Computed values

With DFT-r2SCAN, we obtain for CuRh2Zr in P4/mmm a permittivity at 633 nm (ε1) of 23 and a permittivity at 633 nm (ε2) of 26. Calculations on In3Ga2Bi2 in C2/m with r2SCAN+rVV10 yield a field gradient Vzz (Ga) of -7.20 ×10²¹ V/m², a field gradient's asymmetry (Ga) of 0.31, a quadrupole coupling size (Ga) of 29.8 MHz, a highest NQR line (Ga) of 15.1 MHz, a field gradient Vzz (Bi) of -9.57 ×10²¹ V/m² and a field gradient's asymmetry (Bi) of 0.96. With GW (G₀W₀@r2SCAN), we obtain for tetragonal MoO6Sr2Zn a calculated band gap with spin-orbit coupling of 3.97 eV. As measured, MoO6Sr2Zn (I4/m) has a band gap of 2.7 eV (powder, diffuse reflectance). With r2SCAN + SOC, we obtain for Bi2O5Ti in Cmc21 a valence spin splitting of 1 meV, a conduction spin splitting of 70 meV and a conduction spin splitting coefficient α of 0.53 eV Å. With r2SCAN with HSE06 band edges, we obtain for boron at the germanium position in GaGeNSr2 in P21/m (remark: further charges may be stable) a transition level above valence band (0/-1) of 0.04 eV and a transition level below conduction band (0/-1) of 0.46 eV. Calculations on a neutral In vacancy (next to 1 As, 2 P and 1 Sb) in In8P6AsSb in Amm2 (32-atom cell) with DD-RSH-CAM (remark: doubtful: the step to a band edge, which was taken from another method's bands, may not hold here) yield a calculated gap between filled and empty levels of 0.000 eV. Calculations on the (101) facet of B2LaRu2 in Fddd with the study of adsorption in HSE06+D4 (starting from r2SCAN's structures) yield an adsorption energy of H by HSE06+D4 of -1.033 eV. Calculations on a hexagonal Ti(0001)/orthorhombic Ag3PSe4(010) Schottky contact with r2SCAN+rVV10 with HSE06 band edges (remark: this method failed a lab check: a barrier's change between two metals on one substrate) yield an electron barrier of 0.90 eV and a hole barrier of 0.43 eV.